{"formula": "monoclinic GaP₃O₉", "sg": "Cc", "xc": "r2SCAN meta-GGA", "density [g/cm³]": 3.26, "energy above competing phases [meV/atom]": 8, "cohesive energy [eV/atom]": 5.25}
{"formula": "orthorhombic HgTaS₂", "sg": "Pmc2₁", "case": "wavelength: 1200, thickness: 10", "xc": "r2SCAN+rVV10", "least plasma energy over polarisations [eV]": 1.00, "ratio of the second-greatest to the greatest of the three principal plasma energies": 0.53, "width of the clear window above the lowest plasmon [eV]": 0.00, "reflectance at 1200 nm [%]": 54, "plasmonic quality −ε1/ε2 at 1200 nm": 0.57, "lightness L*": 56}
{"formula": "monoclinic MgBe₂Cl₆", "sg": "C2", "xc": "r2SCAN+rVV10", "density [g/cm³]": 2.12, "cohesive energy [eV/atom]": 3.77}
{"formula": "orthorhombic Sr₃Ga₂Si₂", "sg": "Immm", "xc": "phonons alone in PBEsol, at 300 K", "mean free path of electrons at 300 K [nm]": 7.5}
{"formula": "cubic CuF₃", "sg": "Im3̄", "xc": "r2SCAN meta-GGA", "density [g/cm³]": 4.29, "energy above competing phases [meV/atom]": 12, "cohesive energy [eV/atom]": 3.28}
{"formula": "YbLuGa4", "sg": "Imm2", "xc": "r2SCAN meta-GGA", "density [g/cm³]": 8.92, "energy above competing phases [meV/atom]": 39, "cohesive energy [eV/atom]": 3.56, "states at Fermi level [per eV per atom]": 0.65}
{"formula": "trigonal Mg₂HgF₆", "sg": "P3̄1m", "xc": "r2SCAN meta-GGA", "calculated band gap [eV]": 3.60}
{"formula": "FeIn2GaO6", "sg": "P-6m2", "xc": "r2SCAN+U", "formation energy [eV/atom]": -1.93}
{"formula": "tetragonal Y₂O₃", "sg": "P4̄m2", "xc": "r2SCAN meta-GGA", "volume [Å³/atom]": 15.6, "measured": "Y2O3 (Ia-3): volume = 14.90 Å³/atom (295 K, diffraction)"}
{"formula": "orthorhombic LaPaOF₅", "sg": "Amm2", "xc": "r2SCAN meta-GGA", "formation energy [eV/atom]": -4.22}
{"formula": "hexagonal LiCuO", "sg": "P6₃/mmc", "xc": "r2SCAN meta-GGA", "density [g/cm³]": 4.17, "cohesive energy [eV/atom]": 3.94}
{"formula": "rhombohedral SnAsSe₃", "sg": "R3m", "xc": "r2SCAN+rVV10", "volume [Å³/atom]": 24.4}
{"formula": "triclinic Y₄Th₃O₁₂", "sg": "P1̄", "xc": "r2SCAN meta-GGA", "volume [Å³/atom]": 15.2}
{"formula": "tetragonal CsTaN₂", "sg": "I4̄2d", "xc": "r2SCANh", "calculated band gap [eV]": 3.21, "measured": "CsTaN2 (Fd-3m): band gap = 2.2 eV (powder, diffuse reflectance)"}
{"formula": "CsCdTl3", "sg": "I-4m2", "xc": "r2SCAN meta-GGA", "calculated band gap [eV]": 0.00}
{"formula": "tetragonal La₃Ti₂N₆", "sg": "I4/mmm", "xc": "r2SCAN meta-GGA", "density [g/cm³]": 6.19, "energy above competing phases [meV/atom]": -66, "cohesive energy [eV/atom]": 6.17, "states at Fermi level [per eV per atom]": 0.24}